CsK2BiF6 (R3), at 6 GPa by CAM-B3LYP -> computed lowest direct band-gap energy E_dir 9.342 eV
MgGeN2 (R3m), -0.5% strain applied along the [0001] axis by r2SCAN50 -> computed lowest direct band-gap energy E_dir 4.689 eV, E_strain 0.343 meV per atom, applied uniaxial stress (σ > 0 for tension) -1.680 GPa; vs measured: MgGeN2 (Pna21): band gap 4.28 eV (film, optical transmittance)
LiC2O2 (C2/m) by r2SCAN+D3(BJ) -> computed lowest direct band-gap energy E_dir 2.952 eV
Sc2SiO5 (I41/amd) by mBEEF -> computed lowest direct band-gap energy E_dir 3.439 eV
Al3P2N (P-4m2) by HSE06 -> computed lowest direct band-gap energy E_dir 2.663 eV
YOCl (Pmmn) by vdW-DF -> computed lowest direct band-gap energy E_dir 5.124 eV
C4Cl6 (R-3m), at p = 4.5 GPa by r2SCANh -> computed lowest direct band-gap energy E_dir 5.021 eV
KHS (Cmcm) by HSE06 -> computed lowest direct band-gap energy E_dir 4.280 eV
GaAl2As3 (10-10) surface (P63mc), film 3.5 angstroms in thickness by PBEsol -> computed lowest direct band-gap energy E_dir 2.043 eV
Cu2ZnSnS3Se (P1), +2% strain applied along the [010] axis by r2SCANh -> computed lowest direct band-gap energy E_dir 0.993 eV
YAgS2 (P-421m), in the YAgSe2 lattice by DD-r2SCANH -> computed lowest direct band-gap energy E_dir 2.581 eV
HgIn2SeTe3 (P1) by B1WC -> computed lowest direct band-gap energy E_dir 1.265 eV
SnCdSeTe (Pmn21), in the SnGeSeTe lattice by TASK -> computed lowest direct band-gap energy E_dir 1.508 eV
Mg2HgZn2Te5 (R3m), at p = 2 GPa by HLE17 -> computed lowest direct band-gap energy E_dir 1.308 eV
C6H8N2 (P21/c) by LDA -> computed lowest direct band-gap energy E_dir 2.524 eV
C20H8N2S4 (P21), at p = 1.5 GPa by HSE12 -> computed lowest direct band-gap energy E_dir 2.552 eV